DFT results

## Ba2FeCu3Ga10 [Cm]
r²SCAN results
volume: 18.6 Å³/atom

## RbTaF6 [R-3]
r²SCAN results
ΔE$_{hull}$: 0.0 meV per atom
cohesion energy: 5.27 eV/atom
D$_{calc}$: 4.87 g/cm3
SOC-corrected formation energy: -3.522 eV/atom

## ordered MgSe$_{0.5}$Te$_{0.5}$ [I$\bar{4}$2d, no. 122]
PBEsol+D3(BJ) results
computed VBM–CBM gap: 2.35 eV

## O$_4$SeSr [Cmcm, no. 63]
r²SCAN results
ΔE$_{hull}$: 15 meV per atom
cohesion energy: 4.46 eV/atom
D$_{calc}$: 4.03 g/cm3
measured: O4SeSr (orthorhombic): density 4.25 g/cm³ (298 K)

## Cu$_4$HfSc$_5$ [P4/mmm, no. 123]
r²SCAN results
lattice parameter along the a axis: 3.212 Å
unit-cell parameter c: 17.63 Å
D$_{calc}$: 6.000 g/cm3
average distance from each atom to its closest neighbor: 2.837 Å

## AgLaZn$_2$(110) surface [Fm$\bar{3}$m, no. 225], 4.8 Å thick layer
r2SCAN+SOC results
surface energy σ: 0.85 J m-2

## AsLaPd$_2$Sb [Cmcm, no. 63]
PET-OMat-S (machine-learned potential) results
remark: without LO-TO splitting
maximum zone-center phonon frequency (no LO-TO splitting): 212 1/cm

## C$_2$SiV$_3$ [P6$_3$/mmc, no. 194], pH: 7
a Pourbaix diagram (r2SCAN, with tabulated energies of ions and oxides) results
Pourbaix decomposition energy at pH 7 and 0 V: 1.40 eV/atom
fraction of atoms, not counting oxygen and hydrogen, that pass into solution or the gas phase at pH 7 and a potential of 0 V: 50 %
volume of oxygen-bearing solid decomposition products relative to the original volume at 0 V and pH 7: 1.2

## ordered Sr$_{0.5}$Ca$_{0.5}$ZnSi [P$\bar{3}$m1, no. 164], neutral Sr-site vacancy, pure-element reservoirs, 24-atom supercell
PET-OMAD-S (machine-learned potential) results
energy of formation: 3.34 eV

## Nb$_3$Te [Pm$\bar{3}$n, no. 223]
HSE06 results
mean density of states in a window of roughly ±0.4 eV centred on E$_F$: 0.406 states/eV per atom

## ordered Sr$_{0.5}$Ca$_{0.5}$ZnIn [P$\bar{3}$m1, no. 164]
r²SCAN results
real dielectric function ε$_1$(633 nm): -9.0
absorptive part ε$_2$ of the complex permittivity for 633 nm light: 22

## Al$_3$As$_2$P [Imm2, no. 44]
GFN1-xTB (tight binding) results
shear modulus (VRH average): 31.75 GPa
Hill-averaged Young's modulus: 82.49 GPa
Poisson's ratio from the Hill-averaged bulk and shear moduli: 0.299
calculated Vickers hardness (empirical relation): 4.794 GPa
polycrystalline longitudinal sound velocity: 5.733 km s⁻¹
polycrystalline shear wave velocity: 3.070 km s⁻¹

## Al$_3$N$_4$Ti [Pm$\bar{3}$m, no. 221], lattice parameters set to Al$_3$InN$_4$ values
TASK results
net spin moment: 0.07 μB/atom

## BaO$_4$RuSr [I4mm, no. 107]
r²SCAN results
interband ε$_2$ at 3 eV: 2.5
interband ε$_2$ at 5 eV: 2.3

## Li$_3$CmTe$_3$ [R$\bar{3}$, no. 148]
r2SCAN+rVV10 shifted to the HSE06 gap results
lowest photon energy with direct absorption coefficient α$_{dir}$ ≥ 1 μm⁻¹: 3.18 eV
computed absorption edge offset above E$_g$: 0.58 eV
lowest photon energy with direct absorption coefficient α$_{dir}$ ≥ 10 μm⁻¹: 3.39 eV
direct-transition absorption coefficient α(589 nm): 0.00 per μm
ideal solar cell efficiency η (thickness L = 0.5 μm, direct absorption): 2.5 %

## AmFeO$_3$ [Pnma, no. 62]
r2SCAN+U results
average Bader volume of Fe: 7.3 Å^3
average Bader volume of Am: 16.8 Å^3
average Bader volume of O: 11.7 Å^3

## Pd$_2$ScZn$_2$Zr [P$\bar{3}$m1, no. 164]
r²SCAN results
wavelength of the reflectance dip: 420 nm
reflectivity at the bottom of the spectral dip: 45 %

## C$_6$H$_7$N$_3$OS [P2$_1$/c, no. 14], pressure: 1 GPa
r2SCAN+D3(BJ) results
computed VBM–CBM gap: 2.45 eV

## Fe$_3$S$_8$ [R$\bar{3}$, no. 148]
r²SCAN results
electric field gradient (EFG) V$_{zz}$ at iron nuclei: 2.87 ×10²¹ V/m²
electric field gradient asymmetry η at the iron nucleus: 0.71

## CsIO$_3$ [Pmn2$_1$, no. 31], N at the O position (5-fold site), sublattice concentration 1/18
GGA-PBEsol results
remark: doubtful: it relaxed to a cell whose proportions differ from the given one's by over 8%
substitution energy: 4.90 eV

## F$_5$Fe$_4$O$_3$ [Cm, no. 8]
r2SCAN+U results
volume: 11.2 Å³/atom

## RhRu$_2$Zr$_4$ [R$\bar{3}$m, no. 166]
r²SCAN results
formation energy per atom: -0.59 eV/atom

## C$_{12}$H$_8$F$_3$N$_3$O [P$\bar{1}$, no. 2]
r2SCAN+rVV10 shifted to the HSE06 gap results
index of refraction at 27° to the a-axis for a wavelength of 589 nm: 1.51
refractive index n for 589 nm light polarised at 44° to the c axis: 1.93
refractive index n for 589 nm light polarised at 48° to the c axis: 2.09

## P$_2$S$_6$Zr [C2/m, no. 12]
r2SCAN+rVV10 results
compression modulus: 18 GPa

## Fe$_4$NbSn [F$\bar{4}$3m, no. 216]
r²SCAN results
DOS(E$_F$): 0.22 per eV per atom

## AsPZr [Pnma, no. 62]
r²SCAN results
interband ε$_2$ at 0.5 eV: 31
interband ε$_2$ at 0.75 eV: 31
interband ε$_2$ at 1 eV: 27
interband ε$_2$ at 1.25 eV: 20
interband ε$_2$ at 1.5 eV: 20
interband ε$_2$ at 2 eV: 18

## β-B$_4$HgO$_7$
r²SCAN results
remark: signs depend on the cell's orientation
r$_{13}$^el: 1.19 pm/V
r$_{23}$^el: 1.69 pm/V
r$_{33}$^el: -1.26 pm/V
r$_{42}$^el: 1.71 pm/V
r$_{51}$^el: 1.18 pm/V

## beta-B$_3$Si
r2SCAN+rVV10 results
shear modulus μ: 139 GPa
modulus of elasticity in tension: 326 GPa

## Cu$_3$LaO$_7$Sr$_2$ [Pmmm, no. 47]
r²SCAN results
shear modulus μ: 55.4 GPa
modulus of elasticity in tension: 146 GPa
Poisson ratio: 0.32
D$_{calc}$: 6.07 g/cm3
inverse volume compressibility: 132 GPa
A$_U$: 0.88

## CrFe$_4$Mn$_3$Ti$_3$Zr [R3m, no. 160]
r²SCAN results
volume: 14.0 Å³/atom

## Ge$_2$Sc [Cmcm, no. 63]
GGA-PBEsol results
compression modulus: 90 GPa

## F$_6$K$_2$Mn [Fm$\bar{3}$m, no. 225]
r2SCAN+U results
m$_e$*: 5.40 mₑ